{"compound": "Cs3NaF4", "space_group": "Pm-3m", "method": "PBEsol", "theoretical density [g/cm³]": 4.252, "mean nearest-neighbor separation [angstrom]": 2.896, "length of lattice vector a [angstrom]": 5.792, "mean bond length at the Cs site for 6-fold coordination [angstrom]": 2.896, "mean bond length at the Na site for 6-fold coordination [angstrom]": 2.896}
{"compound": "SbGaSe2S", "system": "2D form, two layers, parallel, Se over S", "method": "HSEsol", "remark": "doubtful: it includes the strain energy of another functional's geometry", "interlayer binding energy Eb of the two sheets [J/m^2]": 0.002}
{"compound": "B2 RuGa", "system": "at 3 GPa", "method": "PBEsol", "density of electronic states g(E) within roughly 0.2 eV on either side of the Fermi level [states/eV per atom]": 0.870, "⟨vF⟩ [10⁵ m/s]": 4.894, "Drude plasma energy ħω_p averaged over directions [eV]": 7.607, "ρ0λ averaged over transport directions [10⁻¹⁶ Ω m²]": 5.665}
{"compound": "hexagonal Y2ReOs3", "space_group": "P63/mmc", "method": "linear response in PBEsol", "λep": 1.19}
{"compound": "L12 ScAl3", "space_group": "Pm-3m", "method": "PBE", "bulk elastic modulus [GPa]": 87, "experimental value": "bulk modulus 99 GPa (L1_2, 298 K)"}
{"compound": "tetragonal Cd3STe2", "space_group": "I-4m2", "method": "PBE", "formation energy per atom [eV per atom]": -0.50}
{"compound": "hexagonal CaCuSn", "space_group": "P63/mmc", "method": "r2SCAN", "magnetization M [μB/atom]": 0.00}
{"compound": "hexagonal WSeTe", "space_group": "P63mc", "system": "Va_W⁰, 24-atom cell, from the pure elements", "method": "PET-MAD-S 1.6+D3(BJ) (machine-learned potential)", "defect formation enthalpy ΔHf [eV]": 2.48}
{"compound": "rutile-type RuO2", "system": "+0.5% uniaxial strain along [110]", "method": "r2SCAN", "atomic volume [Å3/atom]": 10.4, "experimental value": "unstrained RuO2 (P42/mnm): volume 10.46 Å³/atom (diffraction)"}
{"compound": "orthorhombic LiFe3O4", "space_group": "Pmmn", "method": "r2SCAN+U", "calculated minimum direct band gap [eV]": 1.44}
{"compound": "TiCoZnAl4", "space_group": "P4/mmm", "method": "r2SCAN", "modulus of rigidity (G) [GPa]": 86, "tensile modulus [GPa]": 210}
{"compound": "YTh", "space_group": "P4/mmm", "method": "r2SCAN", "atomic volume [Å3/atom]": 32.5}
{"compound": "trigonal Ba2ScTaS6", "space_group": "P-3m1", "method": "r2SCAN+rVV10", "formation energy per atom [eV per atom]": -1.97}
{"compound": "selenium-doped CuI with a dopant concentration of 10^17 cm⁻³, grown at 200 °C with anion share 0.77 and a hydrogen partial pressure of 10^0 bar", "method": "VASP (PBEsol with hybrid band edges)", "remark": "hydrogen from H2 or its compound with the anion, whichever gives it the lower chemical potential", "log₁₀ of the free-hole density nh in cm⁻³": 18.66, "common logarithm of the compensating charge per cubic centimetre": 16.87, "solute supersaturation Δμ [eV]": 0.0748}
{"compound": "cubic ReTc3", "space_group": "Pm-3m", "method": "a calculation of the electrons' pair interaction (RPA screening on LDA's bands)", "screened Coulomb interaction parameter μ": 0.35}
{"compound": "CsCd4P3", "space_group": "P4/mmm", "method": "HSE06", "calculated minimum direct band gap [eV]": 1.19}
{"compound": "Pd3Cu", "space_group": "Fm-3m", "method": "PBE", "atomic volume [Å3/atom]": 14.7}
{"compound": "hexagonal LiAg", "space_group": "P-6m2", "method": "PBEsol", "ρab (phonon-limited, 300 K) [uOhm cm]": 5.471, "e-ph resistivity at 300 K (I ∥ c) [uOhm cm]": 7.694, "electron-phonon coupling strength λ": 0.297, "electron mean free path at 300 K [nm]": 16.03}
{"compound": "Sc2RuSi2", "space_group": "C2/m", "method": "r2SCAN", "theoretical density [g/cm³]": 4.79, "E_compound − E_competing phases [meV per atom]": 2, "cohesive energy Ec [eV per atom]": 5.67, "electronic density of states at the Fermi level N(EF) [per eV per atom]": 0.55}
{"compound": "hexagonal CaRh6P4", "space_group": "P-6m2", "method": "anisotropic Eliashberg theory in PBEsol", "superconducting transition temperature from anisotropic Eliashberg theory [K]": 2.3}
{"compound": "orthorhombic NaAgCrO4", "space_group": "Cmcm", "method": "r2SCAN+rVV10", "magnetization M [μB/atom]": 0.00}
{"compound": "NaZrNSe", "space_group": "Pmmn", "method": "r2SCAN+rVV10", "magnetization M [μB/atom]": 0.00}
{"compound": "hexagonal KCuSe", "space_group": "P63/mmc", "method": "optB86b-vdW", "theoretical density [g/cm³]": 4.19}
{"compound": "monoclinic Cd3SSe2", "space_group": "Cm", "system": "Va_Se⁰ (site 4 of 4), 24-atom cell, from the pure elements", "method": "LDA", "remark": "doubtful: it includes the strain energy of another functional's geometry", "defect formation enthalpy ΔHf [eV]": 2.73}
{"compound": "orthorhombic LuScAl2O6", "space_group": "Pmc21", "method": "r2SCAN", "theoretical density [g/cm³]": 6.39, "E_compound − E_competing phases [meV per atom]": 31, "cohesive energy Ec [eV per atom]": 6.84}
{"compound": "orthorhombic Sr2PdO3", "space_group": "Immm", "method": "a calculation of effective masses (r2SCAN on HSE06's structure, without spin-orbit coupling)", "avg. mh* [m_0]": 1.72, "electron DOS mass [m_0]": 2.13, "lightest principal electron mass [m_0]": 0.18, "largest principal value of the conduction-band effective mass tensor [m_0]": 14.96, "splitting between the lowest and next conduction bands at the conduction band minimum [eV]": 2.89, "DOS effective mass md* for holes [m_0]": 6.36}
{"compound": "cubic B4SbP3", "space_group": "P-43m", "method": "PBE", "calculated band gap Eg [eV]": 0.94}
{"compound": "orthorhombic NaYB8", "space_group": "Cmmm", "method": "r2SCAN", "theoretical density [g/cm³]": 3.24, "cohesive energy Ec [eV per atom]": 5.83, "electronic density of states at the Fermi level N(EF) [per eV per atom]": 0.12}
{"compound": "hexagonal Yb2Pb", "space_group": "P63/mmc", "method": "PBEsol", "mean linear thermal expansion coefficient at 300 K (full QHA, PBEsol) [ppm/°C]": 22.9, "fraction of the positive thermal expansion canceled by negative-Grüneisen modes at 300 K (PBEsol) [%]": 0.0, "PBEsol adiabatic pressure derivative of temperature (∂T/∂p)_S at 300 K [K/GPa]": 11.8}
{"compound": "monoclinic K2BiBS4", "space_group": "P21/m", "method": "HSE06", "calculated band gap Eg [eV]": 2.63}
{"compound": "rhombohedral SrEu(CO3)2", "space_group": "R-3", "method": "r2SCAN", "atomic volume [Å3/atom]": 14.3}
{"compound": "cubic LiF", "space_group": "Fm-3m", "method": "r2SCAN", "calculated band gap Eg [eV]": 10.14, "experimental value": "band gap 13.7 eV (single crystal, optical absorption)"}